HSEsol run on InLaN2 [Pna21] finished: formation energy = -0.7 eV per atom
r2SCAN+U run on V16Ti7LuO32 [I-42m] finished: formation energy = -2.7 eV per atom
HSE03 run on InSr3O [Pm-3m], +2% biaxial strain in the (001) plane finished: lowest optical phonon at the zone centre (negative if imaginary) = 75.70 cm⁻¹
r2SCAN run on Lu4CoB13 [P4/mnc] finished: mean interband ε2 from 800 to 2500 nm = 33
r2SCAN run on PdRh6Co [C2/m] finished: resistivity times mean free path along worst axis = 11.2 ×10⁻¹⁶ Ω m²
r2SCAN run on tetragonal WB finished: volume = 10 Å³ per atom; vs experiment: volume = 10.27 Å³/atom (diffraction)
r2SCAN run on Ga2RhRuY [I-4m2] finished: reflectance (450 nm) = 45 %, reflectance (550 nm) = 55 %, reflectance (633 nm) = 56 %, reflectance (650 nm) = 56 %
r2SCAN with HSE06 band edges run on Cu2SrGeSe4 [Ama2], Ge vacancy, in the growth that favours it most (remark: further charges may be stable) finished: formation energy with Fermi level at valence band top (charge +2) = 2.06 eV, formation energy with Fermi level at valence band top (charge +1) = 2.72 eV, formation energy with Fermi level at valence band top (charge 0) = 3.54 eV, formation energy with Fermi level at valence band top (charge -2) = 4.62 eV, formation energy with Fermi level at valence band top (charge -3) = 6.10 eV, formation energy with Fermi level at valence band top (charge -4) = 7.95 eV
r2SCAN+rVV10 run on SrSe2 [I4/mcm] finished: rms displacement at 298 K (Sr, c) = 0.095 Å, rms displacement at 298 K (Sr, perpendicular to c) = 0.105 Å, rms displacement at 298 K (Se, c) = 0.108 Å, rms displacement at 298 K (Se, perpendicular to c) = 0.104 Å
r2SCAN+U shifted to the HSE06 gap run on Co3Sb4O6F6 [R3] finished: onset of direct absorption at 1 per μm = 4.31 eV, calculated onset above band gap = 0.64 eV, onset of direct absorption at 10 per μm = 4.87 eV, direct absorption at 589 nm = 0.00 per μm, efficiency of an ideal solar cell 0.5 μm thick by direct absorption = 0.1 %
optB86b-vdW run on BiGe3Te4 [Pm] finished: density = 6.75 g/cm³, energy above competing phases = 90 meV/atom, states at Fermi level = 0.27 per eV per atom
r2SCAN+rVV10 run on MgSe [P63/m] finished: shear modulus = 10.4 GPa, Young's modulus = 28.4 GPa, Poisson ratio = 0.37, density = 2.73 g/cm³, hydrostatic bulk modulus = 36.9 GPa, universal anisotropy index = 0.14; vs experiment: MgSe (Fm-3m): bulk modulus = 62.8 GPa (powder, energy-dispersive X-ray diffraction under pressure); MgSe (phase not stated): density = 4.21 g/cm³
r2SCAN run on V2Sr2O7 [P-1] finished: volume = 14 Å³ per atom; vs experiment: V2Sr2O7 (P41): volume = 14.50 Å³/atom (diffraction)
r2SCAN shifted to the HSE06 gap run on Li4Tb3ErS8 [R-3m] (remark: 4f levels left out) finished: onset of direct absorption at 1 per μm = 3.79 eV, calculated onset above band gap = 0.98 eV, onset of direct absorption at 10 per μm = 3.86 eV, direct absorption at 589 nm = 0.00 per μm, efficiency of an ideal solar cell 0.5 μm thick by direct absorption = 0.3 %
r2SCAN+rVV10 run on Rb2MnSnS4 [I-4] finished: energy above hull = 21 meV/atom, cohesive energy = 3.72 eV/atom, density = 3.45 g/cm³, formation energy with spin-orbit coupling = -1.102 eV/atom
r2SCAN run on TlKO2 [R-3m] finished: bulk modulus = 85 GPa
HSE06 run on α-quartz SiO2 [P3221], Mg on Si's site next to interstitial K finished: binding energy (positive if they attract) (Fermi level at mid-gap) = 2.61 eV
MACE-MPA-0 (machine-learned potential) run on Ag4Co3Sr2 [Fmmm] (remark: not the ground state) finished: volume = 19 Å³ per atom
HSE06+D3 run on CS2 [Pa-3], -1.6% biaxial strain in the (001) plane finished: calculated smallest direct gap = 4.420 eV, energy relative to the unstrained cell = 0.414 meV/atom, mean in-plane stress, positive in tension = 0.004 GPa
r2SCAN run on AgZnPdF6 [C2/c], at 300 K finished: cubic forces at classical thermal displacements percent of harmonic = 23, four phonon percent of heat carrying phonons scattering = 14, tunnelling percent of conductivity = 26
r2SCAN+rVV10 run on Fm-3m ThSe(100) on F-43m BAs(100) finished: shortest distance across = 2.48 Å
HSE06 run on monoclinic ZrO2 [P21/c], N on O's site next to interstitial F (remark: N_O–F_i(+4) can rearrange into a lower defect; the host may rearrange around N_O–F_i(+4); N_O–F_i(+3) can rearrange into a lower defect; the host may rearrange around N_O–F_i(+3); N_O–F_i can rearrange into a lower defect) finished: transition level above valence band (+4/+3) = 0.92 eV, transition level below conduction band (+4/+3) = 4.29 eV
HSE06 run on NpPtK2O6 [I4/mmm] finished: sizes of the largest moments within atomic spheres (Np) = 0.88 μB, sizes of the largest moments within atomic spheres (Pt) = 0.67 μB, sizes of the largest moments within atomic spheres (O) = 0.26 μB
r2SCAN run on AlAuHo [Pnma] finished: elastic constant (C11) = 172 GPa, elastic constant (C12) = 65.3 GPa, elastic constant (C13) = 68.9 GPa, elastic constant (C22) = 177 GPa, elastic constant (C23) = 86.7 GPa, elastic constant (C33) = 162 GPa